For K, the ionization energy is 4.34 eV.

For Co, the ionization energy is 7.88 eV.

Tables give the ionization energy of Rn as 10.75 eV.

The ionization energy of Sn is 7.34 eV.

For Ru, the ionization energy is 7.36 eV.

Be has an ionization energy of 9.32 eV.